Computed values

HSE06 gives tetragonal Ni2SSe (I-4m2, tetragonal) (remark: doubtful: it includes the strain energy of another functional's geometry) an E_form of -0.52 eV/atom. r2SCAN+rVV10 gives triclinic C8H6ClN3O2S4 (P-1, triclinic) an E_form of -0.05 eV/atom. GGA-PBEsol gives orthorhombic FeNiSi (Pnma, orthorhombic) an E_form of -0.48 eV/atom. PET-OMat-S (machine-learned potential) gives rhombohedral Pt3Ni4 (R3, rhombohedral) an E_form of -0.06 eV/atom. SG4 gives monoclinic CdHg4S3Te2 (Cm, monoclinic) an E_form of -0.16 eV/atom. r2SCAN+rVV10 predicts that SrBiBSe4 (C2/m) has an E_form of -0.86 eV/atom. r²SCAN predicts that rhombohedral Ga2AlInO4 (R-3m, rhombohedral) (SL with (m, n) = (1, 1)) has an E_form of -1.80 eV/atom. GGA-PBEsol gives Rb2AgAuC4 (Pmmm) (1 + 1 superlattice) an E_form of 0.36 eV/atom. GGA-PBEsol predicts that cubic SmRh2 (Fd-3m, cubic) has an E_form of -0.68 eV/atom. Experiment gives it a formation enthalpy of -197 kJ/mol (by direct synthesis calorimetry). r²SCAN predicts that orthorhombic NbNiGe (Pnma, orthorhombic) has an E_form of -0.53 eV/atom. r2SCAN+rVV10 predicts that monoclinic Y5GaTe5 (C2/m, monoclinic) has an E_form of -1.50 eV/atom. r²SCAN predicts that rhombohedral RbAgF6 (R-3, rhombohedral) has an E_form of -1.52 eV/atom. r²SCAN gives TiRhCu2Ni2 (Imm2) an E_form of -0.23 eV/atom. r²SCAN predicts that Lu3NbO7 (C2221) has an E_form of -3.59 eV/atom. r²SCAN predicts that rhombohedral HfTiN2 (R-3m, rhombohedral) has an E_form of -1.89 eV/atom. r2SCAN+rVV10 predicts that monoclinic Ca5GaCl5 (C2/m, monoclinic) has an E_form of -1.98 eV/atom. rev-vdW-DF2 gives trigonal PtThSe2 (P3m1, trigonal) an E_form of -1.13 eV/atom. r²SCAN predicts that tetragonal Pt5NiCu4 (P4/mmm, tetragonal) (remark: doubtful: it includes the strain energy of another functional's geometry) has an E_form of -0.15 eV/atom. HSE06 predicts that tetragonal MgCu2SnTe4 (I-4, tetragonal) (remark: doubtful: it includes the strain energy of another functional's geometry) has an E_form of -0.44 eV/atom. r²SCAN gives tetragonal Y2Co3NiGe4 (P-4m2, tetragonal) an E_form of -0.54 eV/atom. r²SCAN gives tetragonal Hf3P (I-4, tetragonal) an E_form of -0.85 eV/atom. rVV10 predicts that an atomically thin sheet of orthorhombic DySBr (Pmmn, orthorhombic) (1-layer-thick film) has an E_form of -2.09 eV/atom. HSE06 gives monoclinic YAgO2 (P2/m, monoclinic) (remark: doubtful: it includes the strain energy of another functional's geometry) an E_form of -2.32 eV/atom. r2SCAN+U+rVV10 predicts that C10H22MnN4O16P4 (P-1) has an E_form of -0.94 eV/atom.